When TlFeO2 (P21) is calculated with r²SCAN, the incompressibility is 20 GPa.

We ran r²SCAN on SrS3 (P-42_1m, No. 113) and found that its incompressibility is 43 GPa.

When La2RhAu2 (C2/m, No. 12) is calculated with r²SCAN, the incompressibility is 72 GPa.

We ran PET-OMAD-S (machine-learned potential) on Ti2NbAl3 (P-3m1, No. 164) and found that its incompressibility is 115 GPa.

We ran PBEsol on BePbSb2 (I-42d) and found that its incompressibility is 47 GPa.

When SrLaNO (R3m) is calculated with MACE-MPA-0+D3(BJ) (machine-learned potential), the incompressibility is 98 GPa.

When CaBi2O6 (P-31m, No. 162) is calculated with r²SCAN, the incompressibility is 91 GPa.

When Au8In2Ge (Immm, No. 71) is calculated with r²SCAN, the incompressibility is 115 GPa.

We ran SevenNet-0 (machine-learned potential) on CrPt12Pd3 (P4/mmm, No. 123) and found that its incompressibility is 221 GPa.

When K3Tl3PtO8 (R-3m, No. 166) is calculated with r²SCAN, the incompressibility is 80 GPa.

We ran r²SCAN on La3VN5 (I4/mcm, No. 140) and found that its incompressibility is 132 GPa.

When YSiTe3 (P-31m, No. 162) is calculated with MACE-MPA-0+D3(BJ) (machine-learned potential), the incompressibility is 19 GPa.

We ran r²SCAN on hexagonal YAlO3 (P63/mmc) and found that its incompressibility is 188 GPa. Experiment gives YAlO3 (Pnma) a bulk modulus of 204 GPa (room-temperature measured value quoted from Poirier).

When CaNb(BO3)2 (R-3, No. 148) is calculated with r²SCAN, the incompressibility is 126 GPa.

When C7H14CuN4S2 (P21) is calculated with r²SCAN+rVV10, the incompressibility is 14 GPa.

When YMnPb (P6_3/mmc, No. 194) is calculated with MACE-MPA-0 (machine-learned potential), the incompressibility is 64 GPa.

When TlTiVO5 (Pna2_1, No. 33) is calculated with r²SCAN+U, the incompressibility is 57 GPa.

We ran PET-MAD-S 1.6 (machine-learned potential) on ZrNbMoP3 (R3, No. 146) and found that its incompressibility is 156 GPa.

When Fe3Ni3C2 (P321, No. 150) (1/1 superlattice) is calculated with SevenNet-l3i5 (machine-learned potential), the incompressibility is 203 GPa.

When La3TaO7 (P-1) is calculated with r²SCAN, the incompressibility is 148 GPa.

When NbCu3 (Pm-3m) is calculated with MACE-MPA-0 (machine-learned potential), the incompressibility is 125 GPa.

We ran r²SCAN on MgTi2Ga2 (P4/mbm, No. 127) and found that its incompressibility is 105 GPa.

When NaBaB11C (Imm2) is calculated with r²SCAN+rVV10, the incompressibility is 154 GPa.

When La8P3Te4Se (R-3m, No. 166) is calculated with r²SCAN+rVV10, the incompressibility is 68 GPa.

When ScRhIrIn (F-43m) is calculated with r²SCAN, the incompressibility is 179 GPa.

When Ru2IrCuAl2 (P4/mmm, No. 123) is calculated with BEEF-vdW, the incompressibility is 204 GPa.

We ran r²SCAN on Cu2In2TeS3 (C2, No. 5) and found that its incompressibility is 66 GPa.

We ran r²SCAN on MgRu2Ir3 (P4mm) and found that its incompressibility is 259 GPa.

We ran r²SCAN+rVV10 on VZn2 (Cmmm, No. 65) and found that its incompressibility is 114 GPa.

We ran r²SCAN on ThTc2 (P63/mmc) (no spin) and found that its incompressibility is 171 GPa.

We ran r²SCAN+rVV10 on Sc3Se4 (R-3m, No. 166) and found that its incompressibility is 42 GPa.

We ran r²SCAN on SrInN (P4/nmm, No. 129) and found that its incompressibility is 64 GPa.